Calculated properties

Ba3Tb3B5O15 [P6_3mc, #186]
functional: a learned potential, quasi-harmonic to first order, at constant pressure, on a structure that the potential relaxed and DFT didn't
MLIP-predicted specific heat at constant pressure at room temperature: 447 J/(mol K)

CaAl2Si2-type BaCd2As2
functional: PET-OMAD-S (machine-learned potential)
lowest Γ-point phonon frequency excluding acoustic modes (imaginary reported as negative): 56.09 cm⁻¹
αV/3 (300 K): 18.03 ppm/°C
linear thermal expansion coefficient perpendicular to the c axis at room temperature: 13.39 ppm/°C
c-axis coefficient of thermal expansion (CTE) at room temperature: 27.31 ppm/°C
Grüneisen parameter at room temperature: 1.687
Cp at room temperature: 124.80 J/(mol K)

ZrNb [P4/mmm, #123]
functional: PBEsol, quasi-harmonic to first order, at constant pressure
isobaric heat capacity Cp at room temperature (PBEsol): 50.6 J/(mol K)

Li5Hg3 [P63/mcm]
functional: a learned potential, harmonic, at constant volume, on a structure that the potential relaxed and DFT didn't
harmonic vibrational heat capacity at T = 298 K using a machine-learning force field (MLFF): 181.6 J/(mol K)

La2SeS2 [Pnma, #62]
functional: a learned potential, harmonic, on a structure that the potential relaxed and DFT didn't
upper edge divided by lower edge of the lowest-frequency gap in the phonon spectrum computed with a machine-learning force field (1 without a gap): 1
MLIP zero-point energy E_ZPE: 29.6 meV atom⁻¹
vibrational contribution to the entropy at T = 298 K (ML potential): 173.5 J/(mol K)

MgBNi3 [Pm-3m, #221]
functional: PBEsol
lowest Γ-point phonon frequency excluding acoustic modes (imaginary reported as negative): 82.23 cm⁻¹
αV/3 (300 K): 9.521 ppm/°C
Grüneisen parameter at room temperature: 1.503
Cp at room temperature: 107.35 J/(mol K)
298.15 K entropy: 134.85 J/(mol K)

δ-TiH2 [Fm-3m, #225], double counting: fixed, kelvin: 600
functional: PBEsol+DMFT at 600 K with a fixed double counting, paramagnetic
PM-state E_gap (DMFT): 0.0 eV
DMFT mass enhancement: 1.2
Sommerfeld constant per formula unit calculated within DMFT: 6.3 mJ/(mol K²)
maximum persistent local magnetic moment along one axis in the paramagnetic state (DMFT): 0.2 μ_B
largest DMFT instantaneous on-site magnetic moment (z component): 1.65 μ_B
expt.: TiH2 (Fm-3m): band gap 0 eV (metallic, no gap); TiH2 (phase not stated): Sommerfeld coefficient 4.5 mJ/(mol K²)

RbSbTe2 [R-3m, #166], temperature: 300
functional: PET-OMAD, anharmonic (SCPH), at 300 K, on a structure that the potential relaxed and DFT didn't
volume at room temperature from SCPH with a machine-learned potential: 37.27 Å³ per atom
MLP-based SCPH phonon entropy Sph at room temperature: 204.8 J/(mol K)

Cu4Br3Cl [P-43m]
functional: PBEsol
αV/3 (300 K): 9.830 ppm/°C
Grüneisen parameter at room temperature: 0.881
Cp at room temperature: 193.76 J/(mol K)
298.15 K entropy: 346.64 J/(mol K)

Be [P6_3/mmc, #194], at 1.5 GPa
functional: PET-OMAD-S (machine-learned potential)
298.15 K entropy: 8.725 J/(mol K)
expt.: Be (P63/mmc) at ambient pressure: standard entropy 2.28 cal/(mol K)

OsAl [Pm-3m, #221]
functional: PBEsol
αV/3 (300 K): 7.183 ppm/°C
Grüneisen parameter at room temperature: 1.972
Cp at room temperature: 45.82 J/(mol K)
298.15 K entropy: 55.34 J/(mol K)

NaMnF3 [Pnma]
functional: harmonic phonons (r²SCAN+U, with PBEsol+U's Born charges)
r2SCAN+U top-to-bottom frequency ratio of the first phonon gap (1 if gapless): 1.05
E_ZPE (r²SCAN+U): 42.0 meV atom⁻¹
vibrational contribution to the entropy at T = 298 K from r2SCAN with a Hubbard U correction: 138.5 J/(mol K)
vibrational heat capacity Cv at 298 K from r2SCAN+U harmonic phonons: 111.0 J/(mol K)

YbAgAs [P-62m]
functional: PBEsol, quasi-harmonic to first order, at constant pressure
isobaric heat capacity Cp at room temperature (PBEsol): 75.9 J/(mol K)

BaEuS6 [P-4, #81]
functional: PET-OMat, quasi-harmonic to first order, at constant pressure (on a structure that the potential relaxed and DFT didn't)
MLIP-predicted specific heat at constant pressure at room temperature: 194.4 J/(mol K)

Ba2Y5Mg6 [I4/mmm], element: Ba
functional: PBEsol, harmonic
top-to-bottom frequency ratio of the lowest-lying gap in the PBEsol phonon spectrum (1 when there is no gap): 1.13
zero-point vibrational energy calculated with PBEsol: 24.7 meV atom⁻¹
PBEsol vibrational entropy S_vib at 298 K: 523 J/(mol K)
PBEsol barium phonon band center: 58 cm⁻¹
mean force constant of Ba (PBEsol): 32 N/m

ThMn2B6 [Immm, #71]
functional: PBEsol, quasi-harmonic to first order, at constant pressure, with the electrons' part, if any
isobaric heat capacity Cp at room temperature (PBEsol): 147.6 J/(mol K)